Calculated properties

* rhombohedral vanadium manganese antimonide V<sub>3</sub>Mn<sub>3</sub>Sb<sub>2</sub> (space group R32): SevenNet-l3i5 (machine-learned potential) incompressibility 118 GPa
* tetragonal La<sub>2</sub>Th intermetallic (space group I4/mmm): DFT-r2SCAN electric field gradient V<sub>zz</sub> at La -4.94 ×10²¹ V/m², (V<sub>xx</sub> − V<sub>yy</sub>)/V<sub>zz</sub> at the La site 0.00, La quadrupolar coupling constant C<sub>Q</sub> (absolute value) 24.6 MHz, highest La NQR frequency 5.27 MHz, electric field gradient V<sub>zz</sub> at Th 16.0 ×10²¹ V/m², (V<sub>xx</sub> − V<sub>yy</sub>)/V<sub>zz</sub> at the Th site 0.00
* orthorhombic SiSeS (space group Ima2): DFT-HSE06 computed smallest direct band-gap energy E<sub>g</sub>,dir 3.54 eV
* a-Al<sub>40</sub>O<sub>60</sub>, carbon interstitial (C<sub>i</sub>): DFT-HSE06 (remark: this method failed its lab check; a learned potential made the glass) standard deviation over sites of the +2/0 transition level above the valence band edge 0.40 eV, standard deviation over sites of the -1/-3 transition level above the valence band edge 0.29 eV, standard deviation over sites of the 0/-3 transition level above the valence band edge 0.18 eV
* orthorhombic HgLiOCl (space group Pmma): r2SCAN+rVV10 shifted to the HSE06 gap energy at which direct absorption first reaches 1 per micrometre 3.99 eV, computed optical absorption onset relative to E<sub>g</sub> 0.84 eV, energy at which direct absorption first reaches 10 per micrometre 4.48 eV, linear absorption coefficient (direct transitions, 589 nm) 0.00 per μm, theoretical maximum power conversion efficiency of a 0.5 μm thick solar cell from direct absorption 0.5 %
* Ni2FeTaO6 (space group R3): r2SCAN+U lattice vibrational free energy at 50 K 66 meV/atom, lattice vibrational free energy at 100 K 65 meV/atom, lattice vibrational free energy at 200 K 57 meV/atom, lattice vibrational free energy at 298 K 42 meV/atom, lattice vibrational free energy at 600 K -41 meV/atom, lattice vibrational free energy at 1000 K -206 meV/atom
* monoclinic calcium copper scandium selenide CaCuScSe<sub>3</sub> (space group P2<sub>1</sub>/m): r2SCAN shifted to the HSE06 gap computed optical absorption onset relative to E<sub>g</sub> 0.81 eV, energy at which direct absorption first reaches 10 per micrometre 2.81 eV, linear absorption coefficient (direct transitions, 589 nm) 1.3 per μm, theoretical maximum power conversion efficiency of a 0.5 μm thick solar cell from direct absorption 13.8 %
* trigonal Hg<sub>3</sub>STe<sub>2</sub> (space group P3m1): PET-OMAD-S (machine-learned potential) formation energy from the elements -0.12 eV atom⁻¹
* Nb(S2)(P2S6) (space group Cmce): r2SCAN+rVV10 a-axis hole mass m<sub>h</sub>,a 9.7 m0, hole mass along the b-axis 23 m0
* orthorhombic magnesium cadmium zinc telluride Mg<sub>2</sub>CdZn<sub>2</sub>Te<sub>5</sub> (space group Imm2): HLE16 harmonic mean of the directional hole effective masses 0.491 m0
* Li2Hf3Te7 (space group R3), (0001) surface: DFT-r2SCAN specific surface energy 0.14 J/m²
* HfZr2Ti2N5 (space group I4mm), neutral Ti-on-Zr antisite (site 2 of 2), 50-atom cell, from the pure elements: r2SCAN+SOC (remark: doubtful: it includes the strain energy of another functional's geometry) defect formation energy 0.02 eV
* V<sub>2</sub>Ta Laves phase (space group Fd-3m), (100) surface, top layer a half layer of V, then Ta: DFT-r2SCAN shift of the outer V atoms toward the vacuum, relative to the slab midplane -0.12 angstrom
* tetragonal strontium calcium zinc chloride SrCaZn<sub>2</sub>Cl<sub>8</sub> (space group I-4): HSE06+BSE lowest direct exciton binding energy 0.666 eV, E<sub>X</sub> (lowest bright state) 5.276 eV, index of refraction at 589 nm (excitons included) 1.907
* triclinic Ga<sub>2</sub>Sc<sub>2</sub>Sr<sub>3</sub>BaO<sub>10</sub> (space group P1): DFT-r2SCAN formation energy from the elements -3.06 eV atom⁻¹
* orthorhombic rubidium barium zinc fluoride RbBaZnF<sub>6</sub> (space group Imma): DFT-r2SCAN convex hull distance ΔE<sub>hull</sub> 36 meV/atom, cohesion energy 4.00 eV atom⁻¹, D<sub>calc</sub> 4.11 g/cm3
* Lu2UO6 (space group P2/c): DFT-r2SCAN magnetization M 0.00 μB/atom
* monoclinic calcium yttrium bismuth selenide CaYBiSe<sub>4</sub> (space group P2/m): r2SCAN+rVV10 hole band mass in a direction inclined at 16° to [100] 0.30 m0, hole effective mass at 16° from the c* axis 0.76 m0, hole mass along the b-axis 0.91 m0
* tetragonal RhAsO<sub>4</sub> (space group I4<sub>1</sub>md), (101) surface, top layer O, then RhO<sub>2</sub>, from the bulk band edges: DFT-r2SCAN surface electron affinity 6.45 eV
* La3Ni8Zn (space group R3m): DFT-r2SCAN Ni–Ni nearest-neighbor distance 2.46 angstrom, shortest Ni–Zn bond length 2.74 angstrom, shortest La–Ni bond length 2.81 angstrom
* orthorhombic molybdenum iron boride MoFe<sub>2</sub>B<sub>4</sub> (space group Immm), -1% (001) biaxial strain: MACE-MPA-0 (machine-learned potential) mean atomic volume 8.1 Å3/atom; vs experiment: unstrained MoFe2B4 (Immm): volume 8.47 Å³/atom (diffraction)
* triclinic Na<sub>6</sub>Cu<sub>9</sub>P<sub>8</sub>O<sub>32</sub> (space group P-1): DFT-r2SCAN Pugh's ductility index (B/G) 1.80, P-wave velocity V<sub>P</sub> 5.48 km s⁻¹, transverse sound velocity 3.10 km s⁻¹, average speed of sound 3.45 km s⁻¹, T<sub>Debye</sub> 456 K, minimum lattice thermal conductivity κ<sub>min</sub> 1.3 W m⁻¹ K⁻¹
* CuAu-ordered GaSb<sub>0.5</sub>As<sub>0.5</sub>: r2SCAN+rVV10 D<sub>calc</sub> 5.49 g/cm3, decomposition energy (negative if stable) 35 meV/atom, cohesion energy 3.27 eV atom⁻¹
* monoclinic Mg<sub>5</sub>S<sub>2</sub>SeTe<sub>2</sub> (space group Cm): BLYP+D3(BJ) formation energy from the elements -1.37 eV atom⁻¹
* monoclinic gallium scandium aluminum nitride GaScAl<sub>2</sub>N<sub>4</sub> (space group Cm): DFT-HSE06 formation energy from the elements -1.15 eV atom⁻¹
* cubic ordered ZnTe<sub>0.75</sub>Se<sub>0.25</sub> (space group P-43m), CB electrons: r2SCAN + SOC thermopower S with 1e+18 carriers/cm³ at 300 K -300 μV K⁻¹, thermopower S with 1e+19 carriers/cm³ at 300 K -142 μV K⁻¹, thermopower S with 1e+20 carriers/cm³ at 300 K -43 μV K⁻¹
* amorphous SiO<sub>2</sub>/largely crystalline HfO<sub>2</sub> with a layer of Ga-W oxide containing 75% Ga and 25% W: r2SCAN with HSE06's opening (remark: a learned potential made the glass) computed slab bandgap 4.212 eV
* hexagonal ZnNb<sub>4</sub>C<sub>2</sub>Sb (space group P-6m2): DFT-r2SCAN electric field gradient V<sub>zz</sub> at Sb -14.1 ×10²¹ V/m², (V<sub>xx</sub> − V<sub>yy</sub>)/V<sub>zz</sub> at the Sb site 0.00, Sb quadrupolar coupling constant C<sub>Q</sub> (absolute value) 185 MHz, highest Sb NQR frequency 55.5 MHz
* tetragonal FeSn<sub>4</sub> intermetallic (space group I4/mmm): r2SCAN + SOC spin-only saturation magnetization μ₀M_s 0.17 T
* Ag (111) in contact with B<sub>2</sub>O<sub>3</sub> (01−11): r2SCAN+rVV10 (remark: this method failed a lab check: a work of adhesion's change between two substrates) interfacial work of separation 0.32 J/m², adhesion work (no more than twice the surface energy of the metal) 0.32 J/m², Young contact angle θ<sub>Y</sub> 138 degrees
* LiSr3OsO6 (space group R-3c): DFT-r2SCAN mean atomic volume 13.6 Å3/atom
* antiperovskite Sc3InB (space group Pm-3m): DFT-r2SCAN reflectance at 450 nm 40 %, reflectance at 550 nm 49 %, reflectance at 633 nm 39 %, reflectance at 650 nm 39 %